Simulation summary

* TaNb3AsP3 (Cm), (001) biaxial strain, ε = -4.5%: PET-MAD-S 1.6 (machine-learned potential) atomic volume 15.4 Å³/atom
* Cu2ZnSiSe2.5S1.5 (Pmn21), chemically disordered alloy: r2SCAN atomic volume 19.9 Å³/atom
* MgHgSi2Sb4 (I-4): r2SCAN atomic volume 30.2 Å³/atom
* Hf2Fe3Ir (P63/mmc): r2SCAN atomic volume 14.8 Å³/atom
* CaY3Ag4 (P4/mmm): r2SCAN atomic volume 24.1 Å³/atom
* carborundum (P-6m2): rev-vdW-DF2 atomic volume 13.8 Å³/atom; vs measured: SiC (R3m): volume 10.35 Å³/atom (diffraction)
* Cu2InGaTe4 (I-42m): r2SCAN+rVV10 atomic volume 28.3 Å³/atom
* InGa2B2P5 (R3m): PBEsol atomic volume 17.4 Å³/atom
* Zn4MnSe5 (P3m1): r2SCAN atomic volume 23.2 Å³/atom
* Cs2BiSbS4 (P3m1), 3/3 superlattice: r2SCAN atomic volume 30.1 Å³/atom
* CrB-type CaSi (Cmcm), -3% uniaxial strain along [100]: HSE06 atomic volume 23.3 Å³/atom; vs measured: unstrained CaSi (Cmcm): volume 24.22 Å³/atom (diffraction)
* VRh2Ga (Fm-3m): r2SCAN atomic volume 13.8 Å³/atom
* La2Pd3Ag (Pnma): r2SCAN atomic volume 22.0 Å³/atom
* Li3LaAs2 (P-3m1): HSE12 atomic volume 19.1 Å³/atom
* CdMnS2 (P3m1): r2SCAN atomic volume 23.5 Å³/atom
* BaCdH4F8 (F222): PBEsol atomic volume 12.4 Å³/atom
* K2NpO4 (I4/mmm): r2SCAN+rVV10 atomic volume 17.1 Å³/atom
* Y7Ru2Te2 (Imm2): r2SCAN atomic volume 27.0 Å³/atom
* MgHg3Se2Te2 (Cmm2): r2SCAN atomic volume 31.8 Å³/atom
* Mn4HgO5 (I4/m), spins ferromagnetic: mBEEF atomic volume 12.1 Å³/atom
* BaCu2Te2 (Pnma): r2SCAN+rVV10 atomic volume 25.3 Å³/atom
* Hf2WPd (P4/mmm), +1.5% [110] uniaxial strain: BEEF-vdW atomic volume 18.6 Å³/atom
* NaTlSiF6 (P312): r2SCAN atomic volume 16.4 Å³/atom
* InCrF4 (C2/c): r2SCAN+U atomic volume 14.3 Å³/atom
* Rh2PdAl (I4/mmm): PET-MAD-S 1.6 (machine-learned potential) atomic volume 14.0 Å³/atom
* Sr2CoCu (R3m): PBEsol atomic volume 28.2 Å³/atom
* ThH2Br2 (R-3m): r2SCAN+rVV10 atomic volume 21.0 Å³/atom
* Cs2LiAgBrCl3 (Pmm2): PBEsol atomic volume 30.2 Å³/atom
* ScVO2(SeO3)2 (P21/c): r2SCAN atomic volume 14.7 Å³/atom; vs measured: volume 13.42 Å³/atom (298 K, diffraction)
* SbSe2S3F (P1): r2SCAN+D3(BJ) atomic volume 24.6 Å³/atom
* BaCuSO (Pmmm), -1.5% [001] uniaxial strain: AM05 atomic volume 19.9 Å³/atom
* indium pyrosilicate (P21/c): PBEsol atomic volume 11.9 Å³/atom; vs measured: In2Si2O7 (C2/m): volume 11.89 Å³/atom (300 K, diffraction)